DFT results

1. Am$_{6}$Ge$_{2}$MnS$_{14}$ (No. 143): r²SCAN volume 22.4 Å³ per atom
2. arsenic trioxide (As$_{2}$O$_{3}$) (No. 160), -1% uniaxial strain along [1-100]: rev-vdW-DF2 (remark: doubtful: it relaxed to a cell whose proportions differ from the given one's by over 8%) volume 17.9 Å³ per atom; vs experiment: unstrained As2O3 (P21/c): volume 16.34 Å³/atom (298 K, diffraction)
3. LaAu (Pnma): HSE06+D3 volume 26.1 Å³ per atom
4. Cu$_{2}$HgSeSnTe$_{3}$ (No. 8): HISS volume 28.6 Å³ per atom
5. Hf$_{2}$InO$_{6}$Rb (No. 123): GGA-PBEsol volume 14.8 Å³ per atom
6. CGa$_{2}$Re$_{2}$Y (No. 123): r²SCAN volume 15.7 Å³ per atom
7. FeHf$_{2}$PtSb$_{2}$ (No. 122), -1.2% biaxial strain in the (001) plane: GGA-PBEsol volume 19.3 Å³ per atom
8. CoNiS$_{4}$Sn (No. 156): r2SCAN+rVV10 volume 19.7 Å³ per atom
9. CuGeHf (No. 194): PET-OMat-S (machine-learned potential) volume 16.2 Å³ per atom
10. Fe$_{2}$IrNi$_{2}$ (No. 139): r²SCAN volume 12.0 Å³ per atom
11. CoGaMn (No. 107), no spin: r²SCAN volume 11.3 Å³ per atom
12. Ni$_{3}$Ge$_{0.5}$Ga$_{0.5}$ (No. 221), disordered solid solution: r²SCAN volume 11.1 Å³ per atom
13. BaHgAsF (P4/nmm): vdW-DF3-opt2 volume 23.1 Å³ per atom
14. La$_{17}$Se$_{24}$ (No. 1): r²SCAN volume 27.7 Å³ per atom
15. CaNi2Al (Pmmn): r²SCAN volume 17.9 Å³ per atom
16. Cu2SnBi (P-3m1), P-3m1 order with 25% unlike pairs: PET-OMat-S (machine-learned potential) volume 20.6 Å³ per atom